{"formula": "LaAu₂", "sg": "P6̄2m, No. 189", "case": "nonmagnetic calculation", "xc": "r2SCAN meta-GGA", "calculated electronic band gap [eV]": 0.00}
{"formula": "CsYbBr₃", "sg": "Pnma, No. 62", "xc": "HSE06 hybrid DFT", "calculated electronic band gap [eV]": 3.08}
{"formula": "KTlSn₂S₆", "sg": "P1, No. 1", "xc": "HSE06 hybrid DFT", "calculated electronic band gap [eV]": 2.48}
{"formula": "LiReO₂F₄", "sg": "P4̄2₁m, No. 113", "xc": "r2SCAN+rVV10", "calculated electronic band gap [eV]": 3.77}
{"formula": "SrCd₂P₂", "sg": "P3̄m1, No. 164", "xc": "HSE06 hybrid DFT", "calculated electronic band gap [eV]": 1.49, "expt.": "band gap 1.29 eV (a direct gap, at 298 K, by photoluminescence, on a powder)"}
{"formula": "RuIr2B2", "sg": "R3m", "xc": "DFT (PBE)", "calculated electronic band gap [eV]": 0.00}
{"formula": "CaBi₂Br₂", "sg": "R3̄m, No. 166", "xc": "r2SCAN+rVV10", "calculated electronic band gap [eV]": 0.80}
{"formula": "beta-carborundum", "case": "-2.4% axial strain in the [110] direction", "xc": "MS2", "calculated electronic band gap [eV]": 1.41, "expt.": "unstrained SiC (beta, F-43m): band gap 2.4 eV"}
{"formula": "CsHg₂Cl₅", "sg": "P31m, No. 157", "xc": "r2SCAN+rVV10", "calculated electronic band gap [eV]": 2.43}
{"formula": "CsNbS₃", "sg": "Cmc2₁, No. 36", "xc": "HSE06 hybrid DFT", "calculated electronic band gap [eV]": 1.36}
{"formula": "Th2BeAlSi2", "sg": "P-6m2", "xc": "r2SCAN meta-GGA", "calculated electronic band gap [eV]": 0.00}
{"formula": "NaAsSe2", "sg": "R-3m", "xc": "HSE03", "calculated electronic band gap [eV]": 1.15, "expt.": "NaAsSe2 (Pc): band gap 1.75 eV (powder, optical absorption edge)"}
{"formula": "CaLu₂Se₄", "sg": "R3̄m, No. 166", "xc": "HSE06+D3", "calculated electronic band gap [eV]": 2.21}
{"formula": "ZrSiC₂", "sg": "P3m1, No. 156", "xc": "TPSS", "calculated electronic band gap [eV]": 0.87}
{"formula": "InTiTaO₆", "sg": "P4₂nm, No. 102", "xc": "HSE06 hybrid DFT", "calculated electronic band gap [eV]": 3.90}
{"formula": "cubic CsSnCl3", "sg": "Pm-3m", "xc": "HSE06 hybrid DFT", "calculated electronic band gap [eV]": 1.14, "expt.": "band gap 2.83 eV (cubic perovskite, powder, 300 K, UV-visible diffuse reflectance)"}
{"formula": "RbLaSe₂", "sg": "R3̄m, No. 166", "case": "using the RbLaS₂ cell parameters", "xc": "LAK", "calculated electronic band gap [eV]": 2.60}
{"formula": "SrMg₅SbAs₃", "sg": "P3m1, No. 156", "xc": "HSE06 hybrid DFT", "calculated electronic band gap [eV]": 1.42}
{"formula": "Cs₂NaCeI₆", "sg": "Fm3̄m, No. 225", "xc": "r2SCAN+U", "calculated electronic band gap [eV]": 2.08}
{"formula": "L12 TiPd₃", "xc": "vdW-DF-cx", "calculated electronic band gap [eV]": 0.00}
{"formula": "W₂SCl₂", "sg": "Cmcm, No. 63", "xc": "HSE06 hybrid DFT", "calculated electronic band gap [eV]": 2.06}
{"formula": "AgTeBr", "sg": "P4₁, No. 76", "xc": "r2SCAN+rVV10", "calculated electronic band gap [eV]": 1.27}
{"formula": "WO3", "sg": "P63cm", "xc": "r2SCAN meta-GGA", "calculated electronic band gap [eV]": 2.39, "expt.": "WO3 (P21/c): band gap 2.8 eV (approximate)"}
{"formula": "zinc-blende ZnS", "sg": "F4̄3m, No. 216", "case": "external pressure of 7.5 GPa", "xc": "HSE06@PBE", "calculated electronic band gap [eV]": 3.84, "expt.": "ZnS (β, zincblende, F-43m) at ambient pressure: band gap 3.84 eV"}
{"formula": "cubic tripotassium bismuthide", "xc": "r2SCAN+D3(BJ)", "calculated electronic band gap [eV]": 0.89}
{"formula": "SnS₂ (stannic sulfide)", "case": "nanosheet", "xc": "HSEsol", "calculated electronic band gap [eV]": 2.34}
{"formula": "NaPTeO₅", "sg": "P1̄, No. 2", "xc": "r2SCAN meta-GGA", "calculated electronic band gap [eV]": 4.28, "expt.": "band gap 3.83 eV (powder, 298 K, UV-vis-NIR diffuse reflectance)"}
{"formula": "DyOCl (dysprosium oxide chloride)", "sg": "R3̄m, No. 166", "xc": "HSE06 hybrid DFT", "remark": "4f levels left out", "calculated electronic band gap [eV]": 5.80, "expt.": "DyOCl (tetragonal PbFCl-type, P4/nmm): optical gap 5.72 eV (powder, diffuse reflectance spectroscopy)"}
{"formula": "SrSn3F8", "sg": "P4mm", "xc": "DD-r2SCANH with spin-orbit coupling", "calculated electronic band gap [eV]": 4.98}
{"formula": "cubic dipotassium hexachlororhenate", "xc": "DFT (PBE)", "calculated electronic band gap [eV]": 1.07}
{"formula": "RbAuTe", "sg": "Cmcm, No. 63", "xc": "G0W0 with spin-orbit coupling", "calculated electronic band gap [eV]": 3.06}
{"formula": "ScIn₂AlO₆", "sg": "R3, No. 146", "xc": "DFT-LDA", "calculated electronic band gap [eV]": 2.84}